DFT results

Calculations on Lu2CBr2 (P-3m1) with HSE06+D3 yield an E_form of -1.51 eV atom⁻¹.

Calculations on ZnRh2O4 spinel (temperature: 300) with r2SCAN yield a κL along the highest-κ direction at room temperature (r2SCAN, BTE) of 52.62 W/mK, an average lattice thermal conductivity κL at room temperature without isotope scattering (Boltzmann transport equation, r2SCAN) of 54.86 W/mK, a four-phonon scattering fraction for heat-carrying modes at room temperature from the Boltzmann transport equation with r2SCAN of 6 % and a phonon MFP at 50% of cumulative κL at room temperature from the Boltzmann transport equation with r2SCAN of 178.1 nm.

Calculations on Cs2HgCl4 (Pnma) with r2SCAN+rVV10 yield an E_form of -1.73 eV atom⁻¹.

Calculations on ZrV2O7 (Pa-3) with r2SCAN yield an E_form of -2.89 eV atom⁻¹.

Calculations on RaBaN2H2 (P4mm) with PBEsol yield a calculated direct band gap of 1.16 eV and a calculated band gap with SOC of 1.04 eV.

Calculations on rock-salt TaC (Fm-3m) (+1.6% biaxial strain in the (001) plane) with PBEsol yield an atomic volume of 11.2 Å³/atom. Measurements on unstrained TaC (Fm-3m) find a volume of 11.04 Å³/atom (diffraction).

Calculations on Li3VO4 (I-42m) (temperature: 900, carriers: electrons, doping: 19) with AMSET in r2SCAN with spin-orbit coupling yield an AMSET electron drift mobility at T = 900 K of 0 cm²/Vs, an AMSET thermopower at n = 10¹⁹ cm⁻³ and T = 900 K of -700 μV K⁻¹ and an AMSET power factor at 900 K and optimal electron doping of 0.7 μW/(cm K²).

Calculations on ScCuBe4 (F-43m) with r2SCAN yield a net magnetization of 0.00 Bohr magnetons per atom.

Calculations on Zn at the Al position in GaAlO3 (R-3) (7.14% Zn substitution) with LDA yield a cell spin magnetic moment of 1 μ_B and a largest local magnetic moment (spin contribution) of 0.128 μ_B.

Calculations on Hg4TaCl6 (Pm) with r2SCAN+rVV10 yield an atomic volume of 26.3 Å³/atom.

With r2SCAN, we obtain for Ni3TlSnSe2 (R-3m) a theoretical density of 8.76 g/cm^3, a ΔE vs. competing phases of 94 meV/atom, a cohesive energy per atom of 3.73 eV atom⁻¹ and a DOS at the Fermi level of 0.61 per eV per atom.

With PBEsol, we obtain for Na5Si(PO4)3 (R3c) an atomic volume of 10.8 Å³/atom.